| formula | symmetry | functional | mean linear thermal expansivity at 100 K [ppm/°C] | mean linear thermal expansivity at 200 K [ppm/°C] | mean linear thermal expansivity at 300 K [ppm/°C] | mean linear thermal expansivity at 400 K [ppm/°C] | mean linear thermal expansivity at 500 K [ppm/°C] | mean linear thermal expansivity at 700 K [ppm/°C] | lab value |
|---|---|---|---|---|---|---|---|---|---|
| CoSn2 | I4/mcm | r²SCAN | 12.9 | 16.1 | 16.9 | 17.2 | 17.4 | 17.5 | - |
| chalcopyrite ZnSiAs2 | - | r²SCAN | 2.7 | 5.5 | 6.5 | 7.0 | 7.2 | 7.4 | - |
| Y5Ge3 | P6_3/mcm | r²SCAN | 7.7 | 9.7 | 10.2 | 10.4 | 10.6 | 10.7 | - |
| L12 ScAl3 | Pm-3m | r²SCAN | 5.5 | 10.6 | 12.3 | 13.0 | 13.3 | 13.7 | linear thermal expansion coefficient = 16 10⁻⁶/K (polycrystal, 298 to 1173 K, push-rod dilatometry) |